crystal  space group  case  theory  result  experiment
MgZnGe2As4  I-4  -  HSE  theoretical least direct gap 1.13 eV; density 4.67 g/cm³; energy above competing phases 14 meV/atom  -
Cl8HgMn2Sn  P2/m, No. 10  -  HSE  theoretical least direct gap 2.88 eV; theoretical band gap with spin-orbit coupling 2.49 eV  -
K2TlYF6  R3  -  HSE  theoretical least direct gap 6.29 eV; theoretical band gap with spin-orbit coupling 6.02 eV; theoretical least direct gap with spin-orbit coupling 6.03 eV  -
Hg3BeTe4  P-43m  -  HSE  theoretical least direct gap 0.93 eV; theoretical band gap with spin-orbit coupling 0.63 eV; theoretical least direct gap with spin-orbit coupling 0.63 eV  -
Ce3HfLi3S8  R-3m, No. 166  -  HSE  theoretical least direct gap 2.54 eV  -
Na3Rh3S8Ti  R-3m, No. 166  -  HSE  theoretical least direct gap 1.78 eV; theoretical band gap with spin-orbit coupling 1.78 eV  -
manganese selenophosphate  C2/m, No. 12  -  HSE  theoretical least direct gap 2.35 eV  MnPSe3 (R-3): band gap 2.29 eV (295 K, optical transmission)
TlH2Br3  C2/c  -  HSE  theoretical least direct gap 4.78 eV; theoretical band gap with spin-orbit coupling 4.30 eV; theoretical least direct gap with spin-orbit coupling 4.45 eV  -
NaAgSnCl4  Imma  -  HSE  theoretical least direct gap 3.73 eV; theoretical band gap with spin-orbit coupling 3.52 eV; theoretical least direct gap with spin-orbit coupling 3.69 eV  -
AlCNSi  P3m1, No. 156  -  HSE  theoretical least direct gap 5.36 eV  -
C15H11Br2N3Zn  C2/c  -  HSE  theoretical least direct gap 3.67 eV; theoretical band gap with spin-orbit coupling 3.57 eV  -
Ba2BiInSe5  Cmc21  -  HSE  theoretical least direct gap 2.09 eV; theoretical band gap with spin-orbit coupling 1.64 eV  optical gap 1.4 eV (powder, 298 K, diffuse reflectance)
ClF5GeO2  C222_1, No. 20  -  r2SCAN+rVV10  theoretical least direct gap 2.48 eV  -
K3O7ScSi2  P6_3/mmc, No. 194  -  HSE  theoretical least direct gap 5.25 eV; theoretical band gap with spin-orbit coupling 5.25 eV  -
Na3S6UV2  C2/m, No. 12  -  HSE  theoretical least direct gap 1.54 eV  -
C4H6MnO5  Pna2_1, No. 33  -  HSE  theoretical least direct gap 4.93 eV  -
Cd2MgS3  Cmc2_1, No. 36  -  HSE  theoretical least direct gap 2.94 eV  -
BrHSTl2  P2_1/m, No. 11  -  HSE  theoretical least direct gap 2.37 eV; theoretical band gap with spin-orbit coupling 2.13 eV; theoretical least direct gap with spin-orbit coupling 2.18 eV  -
CdZn2Sb3  Pbca  -  HSE  theoretical least direct gap 0.88 eV  -
KIn6SbAs4Te2  P-4m2  -  HSE  theoretical least direct gap 0.51 eV; theoretical band gap with spin-orbit coupling 0.34 eV  -
H3KO6P2  P2_1/c, No. 14  -  r²SCAN  theoretical least direct gap 6.44 eV  -
Al12CaO27Si4  P-3, No. 147  -  HSE  theoretical least direct gap 7.63 eV; theoretical band gap with spin-orbit coupling 7.51 eV  -
CaCl18Cs2Ta6  R-3, No. 148  -  HSE  theoretical least direct gap 1.99 eV; theoretical band gap with spin-orbit coupling 1.85 eV; theoretical least direct gap with spin-orbit coupling 1.85 eV  -
CdNa2O4Ti  I-4, No. 82  -  r²SCAN  theoretical least direct gap 3.79 eV  -
InSbI4  C2/m  -  r2SCAN+rVV10  theoretical least direct gap 1.13 eV; theoretical band gap with spin-orbit coupling 0.70 eV  -
CdZn2As2  P42/nmc  -  HSE  theoretical least direct gap 0.81 eV  -
FePSe  P2_1/c, No. 14  -  HSE  theoretical least direct gap 2.16 eV; theoretical band gap with spin-orbit coupling 2.08 eV  -
B1 calcium sulphide  -  -  r2SCANh  theoretical least direct gap 4.30 eV  smallest direct gap 5.3 eV
Al2O6W  P4_2/mnm, No. 136  -  GW (G₀W₀@r2SCAN)  theoretical least direct gap 3.55 eV; quasiparticle weight at valence top 0.76; quasiparticle weight at conduction bottom 0.80; theoretical band gap with spin-orbit coupling 3.54 eV; theoretical least direct gap with spin-orbit coupling 3.54 eV  -
Li2O  Fm-3m  on the r2SCAN structure  HSE06 with spin-orbit coupling  theoretical least direct gap 7.15 eV  -
Mg2Se3O8  C2/c  -  HSE  theoretical least direct gap 5.46 eV; theoretical band gap with spin-orbit coupling 5.43 eV  -
CaFMgO4V  C2/c, No. 15  -  HSE  theoretical least direct gap 5.50 eV; theoretical band gap with spin-orbit coupling 5.49 eV  -